DFT results

We ran r2SCAN on Hf2Zn2In [Cmmm] and found that its average volume per atom is 18.3 Å³/atom. When TaGe2 [P6222] is calculated with r2SCAN, the average volume per atom is 16.0 Å³/atom. Experimentally, it has a volume of 15.79 Å³/atom (diffraction). We ran r2SCAN on the manganese cobalt germanide MnCoGe [P6₃mc, no. 186] and found that its average volume per atom is 12.9 Å³/atom. We ran r2SCAN on intermetallic Pd₅Sn [R32, no. 155] and found that its average volume per atom is 15.6 Å³/atom. When Ti₂N₂Te [P-3m1, no. 164] is calculated with r2SCAN, the average volume per atom is 14.3 Å³/atom. We ran r2SCAN on TlCdCrCl6 [P312] and found that its average volume per atom is 28.7 Å³/atom. We ran r2SCAN on the zirconium aluminum carbide Zr₅Al₆C₉ [R-3m, no. 166] and found that its average volume per atom is 12.1 Å³/atom. We ran PBEsol on ferroelectric LiNbO₃ and found that its average volume per atom is 10.5 Å³/atom. Experimentally, it has a volume of 10.62 Å³/atom (300 K, diffraction).